Simulation summary

Crystal & Symmetry & expt. & Method & r2SCAN Sommerfeld coefficient [mJ/(mol K²)] \\
\hline
niobium tin carbide MAX phase & - & Sommerfeld coefficient = 3.148 mJ/(mol K²) (MAX phase, low-temperature heat capacity) & r2SCAN with the coupling to phonons & 5.51 \\
Pd2SrP2 & I4/mmm & Sommerfeld coefficient = 6.15 mJ/(mol K²) (by low-temperature heat capacity, on a single crystal) & r2SCAN with the coupling to phonons & 6.39 \\
fcc zirconium & - & Zr (hex, P63/mmc): Sommerfeld coefficient = 2.8 mJ/(mol K²) & r2SCAN with the coupling to phonons & 7.69 \\
AlB2-type scandium diboride & - & Sommerfeld coefficient = 2.199 mJ/(mol K²) & r2SCAN with the coupling to phonons & 2.62 \\